First-principles data

[r2SCAN] Co7Pb (I4/mmm, no. 139): net moment = 1.56 μB per atom
[r2SCAN] Np(SeO3)2 (P21/c, no. 14): net moment = 0.33 μB per atom
[HSE06] Al6TeO12 (P-31c, no. 163): net moment = 0.00 μB per atom
[r2SCAN] Sc2ZrCo9 (R-3m, no. 166): net moment = 1.00 μB per atom
[r2SCAN+U] TiNb2O4 (R-3m, no. 166): net moment = 0.00 μB per atom
[r2SCAN+U] K2Ba2NpO6 (C2/m, no. 12): net moment = 0.09 μB per atom
[MS-PBEl] BaSrRu2O6 (Imm2, no. 44), -0.75% uniaxial strain along [001]: net moment = 0.40 μB per atom
[r2SCAN+rVV10] Sr2ZnSbP (P-6m2, no. 187): net moment = 0.00 μB per atom
[r2SCAN] Cu2FeI4 (I-42m, no. 121): net moment = 0.00 μB per atom
[r2SCAN] marcasite CrSb2: net moment = 0.00 μB per atom [measured: CrSb2 (I4/mcm): saturation moment per atom 0.4 μB (saturation moment)]
[HSEsol] K2Si4O9 (P63/m, no. 176): net moment = 0.00 μB per atom
[r2SCAN+U] ZnNiPdF6 (P-31c, no. 163): net moment = 0.00 μB per atom
[PBE0-1/3] MnPtSe2S2 (P2/m, no. 10) (remark: not the ground state): net moment = 0.50 μB per atom
[LDA+U] NdCuIn3 (I4mm, no. 107): net moment = 0.62 μB per atom
[r2SCAN] Ni2Al (P-3m1, no. 164): net moment = 0.00 μB per atom
[r2SCAN+rVV10] Na2HfTe3 (C2/c, no. 15): net moment = 0.00 μB per atom
[r2SCAN] TiVS3 (P21/m, no. 11): net moment = 0.00 μB per atom
[r2SCAN] Hf4Fe4Ge7 (I4/mmm, no. 139): net moment = 0.00 μB per atom
[r2SCAN] Li2Pd2Be7B (R3m): net moment = 0.00 μB per atom
[HSEsol] ZrMnCu4 (F-43m): net moment = 0.69 μB per atom
[r2SCAN+U] RbBa2CeBr8 (P2/m): net moment = 0.08 μB per atom
[r2SCAN+rVV10] BaCa3Pd (I4mm): net moment = 0.08 μB per atom
[r2SCAN] Pd4PtAg (Fddd): net moment = 0.26 μB per atom
[r2SCAN] Ba8In2Sn (Immm, no. 71): net moment = 0.14 μB per atom
[r2SCANh] LiBe2BO4 (Pc, no. 7): net moment = 0.00 μB per atom
[r2SCAN+U] Y3TiO6 (R-3, no. 148) (remark: the magnetic order is undecided): net moment = 0.10 μB per atom
[r2SCAN] Cu3Al14Se24 (Cm, no. 8): net moment = 0.00 μB per atom
[r2SCAN+rVV10] Tc2Br3F3 (P2/c, no. 13): net moment = 0.00 μB per atom
[r2SCAN] AlB2-type YbB2: net moment = 0.00 μB per atom
[r2SCAN] CaMgPd (Pnma, no. 62): net moment = 0.00 μB per atom
[r2SCAN+rVV10] MgZr2SnSe6 (R3): net moment = 0.00 μB per atom
[r2SCAN] Ba7ThTa15MoO48 (P3, no. 143) (remark: the magnetic order is undecided): net moment = 0.04 μB per atom